{"formula": "Ru5Pt", "sg": "Amm2", "xc": "r²SCAN", "mean Bader basin volume (Ru) [Å³]": 13.4, "mean Bader basin volume (Pt) [Å³]": 15.6}
{"formula": "monoclinic Cu₂CdI₃Br", "sg": "Cm", "xc": "r2SCAN+rVV10", "electron mass (along b) [m_e]": 0.23, "electron mass (at 9° from c) [m_e]": 0.26, "electron mass (at 9° from the normal to the bc plane) [m_e]": 0.28}
{"formula": "rhombohedral C₆PF₁₅", "sg": "R-3", "experiment": "volume 12.85 Å³/atom (100 K, diffraction)", "xc": "r2SCAN+rVV10", "volume [Å³/atom]": 12}
{"formula": "tetragonal ZrPt₂", "sg": "I4/mmm", "xc": "r²SCAN", "resistivity times mean free path along worst axis [×10⁻¹⁶ Ω m²]": 16.2}
{"formula": "rhombohedral Mg₈Ag₂₁Be₃", "sg": "R3m", "xc": "r²SCAN", "formation energy [eV/atom]": 0.0}
{"formula": "LaRh3", "sg": "P63/mmc", "xc": "r²SCAN", "resistivity times mean free path along worst axis [×10⁻¹⁶ Ω m²]": 16.3}
{"formula": "V3S4", "sg": "C2/m", "xc": "r²SCAN", "thermal expansion at 300 K (a) [ppm/K]": 11.0, "thermal expansion at 300 K (b) [ppm/K]": 12.3, "thermal expansion at 300 K (c) [ppm/K]": 9.8}
{"formula": "rhombohedral In₂Al₅As₄Bi₃", "sg": "R3m", "case": "-0.8% strain applied along the [1-100] axis", "xc": "MACE-MPA-0 (machine-learned potential)", "lowest optical phonon at the zone centre (negative if imaginary) [cm⁻¹]": 17.43}
{"formula": "Rb(NH3)2Se", "sg": "C2/c", "xc": "HSE06", "calculated band gap [eV]": 0.0}
{"formula": "Ni7(PO4)6", "sg": "C2/m", "xc": "HSE06", "calculated band gap [eV]": 0.9}
{"formula": "tetragonal WGe₂", "sg": "I4/mmm", "case": "(001) in-plane biaxial strain of +1.2%", "xc": "HSE06", "volume [Å³/atom]": 15}
{"formula": "orthorhombic FeIrPt₂", "sg": "Cmmm", "xc": "r²SCAN", "absorption of a small sphere in water (400 to 700 nm) [μm²/μm³]": 11, "absorption of a small sphere in water (700 to 1350 nm) [μm²/μm³]": 3.2}